Computed values

Q: What does r2SCAN+rVV10 give for monoclinic CsNaMgI4 (space group P2_1/m)?
A: The Cs 5p orbital occupancy per atom is 6.0, the band center ε_5p − E_VBM of occupied Cs states is -7.36 eV, the I 5p orbital occupancy per atom is 5.7 and the band center ε_5p − E_VBM of occupied I states is -1.13 eV.

Task: estimate the r2SCAN result for orthorhombic CaPa2MoO8 (space group Cmmm).
Answer: magnitude of the spin contribution to the molybdenum magnetic moment in the presence of SOC 1.05 Bohr magnetons and total ms (with SOC) 1.99 μB per formula unit

Q: What does r2SCAN give for orthorhombic AgAu2Zn3 (space group Cmmm)?
A: The interband ε2 at 3 eV is 11 and the interband ε2 at 5 eV is 3.3.

Task: estimate the HSE06 result for monoclinic NaTiP2O7 (sodium titanium pyrophosphate) (space group P2_1/c).
Answer: ion-clamped dielectric constant 2.75, refractive index n 1.66, birefringence Δn 0.036, reflectivity below the band gap 0.061 and electronic polarizability αe 11.7 Å³ per formula unit

Q: What does r2SCAN give for tetragonal ZrRuAl5 (space group P4/mmm)?
A: The shortest Ru–Al bond length is 2.48 Å, the dNN(Al–Al) is 2.70 Å and the shortest Zr–Al bond length is 2.93 Å.

Task: estimate the r2SCAN result for monoclinic ZrFe3Si2 (space group C2/m).
Answer: maximum spin moment within an atomic sphere 2.57 Bohr magnetons

Q: What does r2SCAN+rVV10 give for tetragonal MgF2(110) on a monoclinic Y2SiO5(10-1) substrate?
A: The work per unit area to separate the interface into two free surfaces is 1.20 J/m², the shortest distance across the interface is 1.97 Å and the dipole-induced potential shift at the interface is 0.284 eV.

Q: What does r2SCAN with HSE06 band edges give for a film of LaTe on Si(110) (remark: this method failed its lab check)?
A: The Schottky barrier Φn is 0.56 eV and the Schottky barrier Φp is 0.55 eV.

Q: What does r2SCAN give for trigonal V9Ni2Si (space group P-3c1)?
A: The G-modulus is 108 GPa and the E is 276 GPa.

Q: What does a Pourbaix diagram (r2SCAN, with tabulated energies of ions and oxides) give for orthorhombic TiPt2 (space group Immm) (pH: 7)?
A: The energy above the Pourbaix hull at pH = 7 and E = 1.23 V is 2.74 eV/atom, the fraction of non-O, non-H atoms dissolved or released as gas at pH 7 and 1.23 V is 0.00 % and the volume of oxygen-bearing solid decomposition products relative to the original volume at 1.23 V and pH 7 is 2.1.

Q: What does r2SCAN+rVV10 give for cubic Pd(111) on a hexagonal MoS2(0001) substrate (remark: this method failed a lab check: work of separation)?
A: The work per unit area to separate the interface into two free surfaces is 1.39 J/m².

Task: estimate the r2SCAN+rVV10 result for monoclinic Na3PrI6 (space group C2) (remark: 4f levels left out).
Answer: E_above_hull 28 meV/atom, crystal density 4.18 g/cm3 and SOC-corrected formation energy -1.505 eV/atom

Q: What does r2SCAN+rVV10 give for monoclinic Tl4TiSe4 (space group P2_1/c)?
A: The shortest Ti–Se bond length is 2.38 Å and the shortest Tl–Se bond length is 3.04 Å.

Q: What does r2SCAN give for tetragonal TmPt2Si2(101) (space group I4/mmm) (Tm-terminated, with Pt beneath)?
A: The vacuum work function is 2.7 eV.

Q: What does HSE06 give for orthorhombic ThZnAsN (space group Pmmn)?
A: The computed smallest valence-to-conduction band separation at the same k-point is 1.40 eV and the computed energy gap including spin-orbit interaction is 1.36 eV.

Task: estimate the LDA result for marcasite-type iron diselenide.
Answer: spin magnetic moment μS on the iron atom 0.00 Bohr magnetons

Task: estimate the LDA result for rhombohedral BaMgTe2 (space group R-3m).
Answer: min. optical phonon freq. at Γ (imag. as negative) 88.26 cm⁻¹

Task: estimate the r2SCAN result for orthorhombic Nb5Ni (space group Cmmm).
Answer: real permittivity ε′ at 633 nm -19 and imaginary part of the dielectric function at 633 nm 34

Q: What does HSE06 give for monoclinic BaFe2Cl8 (space group C2/c)?
A: The computed Eg is 3.7 eV.

Task: estimate the r2SCAN result for Pt8Ga2As (space group P4/mmm).
Answer: average atomic basin volume of platinum from Bader analysis 17.1 Å^3, average atomic basin volume of gallium from Bader analysis 10.3 Å^3 and average atomic basin volume of arsenic from Bader analysis 13.0 Å^3

Q: What does r2SCAN+U give for rhombohedral YMn3(BO3)4 (space group R3) (at 300 K)?
A: The frequency at 50% cumulative lattice thermal conductivity for 100 nm grains is 84 cm⁻¹ and the frequency at 90% cumulative lattice thermal conductivity for 100 nm grains is 258 cm⁻¹.

Task: estimate the r2SCAN result for elpasolite K2LiInF6(100).
Answer: surface ionisation energy 7.4 eV

Q: What does r2SCAN+rVV10 give for orthorhombic Co2NS4 (space group Pca2_1) (remark: the magnetic order is undecided)?
A: The site magnetic moment (max.) is 1.10 Bohr magnetons, the magnetization is 0.23 T, the magnitude of the spin polarisation P at the Fermi energy is 100 % and the E(lowest non-FM order) − E(FM) is 0.0 meV per magnetic atom.

Q: What does r2SCAN give for Pa2InSb (space group I4/mmm)?
A: The site magnetic moment (max.) is 1.08 Bohr magnetons, the magnetization is 0.32 T and the magnitude of the spin polarisation P at the Fermi energy is 36 %.

Task: estimate the PET-OMat-S (machine-learned potential) result for hexagonal Cr4VN3 (space group P6_3/mmc).
Answer: V/N 10 A^3/atom

Task: estimate the r2SCAN+U shifted to the HSE06 gap result for CaMnO2 (space group P21/m).
Answer: refractive index along a* (λ = 589 nm) 1.98, refractive index (589 nm, 4° from c) 1.98 and refractive index for 589 nm light polarised at an angle of 4° to the b-axis 1.99

Task: estimate the r2SCAN result for La2Cu3AgAs4 (space group P-4m2).
Answer: La 5d orbital occupancy per atom 2.1, La 4f orbital occupancy per atom 0.2, barycentre of the filled part of the La 4f band referenced to the Fermi energy -2.06 eV, Cu 3d orbital occupancy per atom 9.7, barycentre of the filled part of the Cu 3d band referenced to the Fermi energy -3.67 eV and Ag 4d orbital occupancy per atom 9.7

Task: estimate the r2SCAN+SOC result for trigonal CdHg3Bi4As4 (space group P3m1).
Answer: V/N 27 A^3/atom

Q: What does r2SCAN give for hexagonal La2Pd3Zn6 (space group P-62m)?
A: The C11 is 114 GPa, the C12 is 69.5 GPa, the C13 is 67.7 GPa, the C33 is 103 GPa and the C44 is 19.3 GPa.

Q: What does PET-OMat-S (machine-learned potential) give for ZrTi7N4 (space group Imm2)?
A: The V/N is 13 A^3/atom.

Q: What does HSE06 give for triclinic ZnScAlSe3Te (space group P1)?
A: The computed minimum direct band gap is 2.469 eV.

Q: What does r2SCAN+rVV10 give for monoclinic CaPb2SnCl8 (space group P2/m)?
A: The Cl 3p orbital occupancy per atom is 5.5 and the band center ε_3p − E_VBM of occupied Cl states is -2.60 eV.